Computed values

At the r²SCAN+U+rVV10 level, α-chromium(IV) fluoride shows a formation energy per atom of -2.59 eV/atom. Experiment gives it a formation enthalpy of -2.493 eV per atom (at 298 K, from gas-phase and heterogeneous equilibria).
According to r²SCAN, Mg₃Au₂In in Pmc2₁ has a formation energy per atom of -0.46 eV/atom.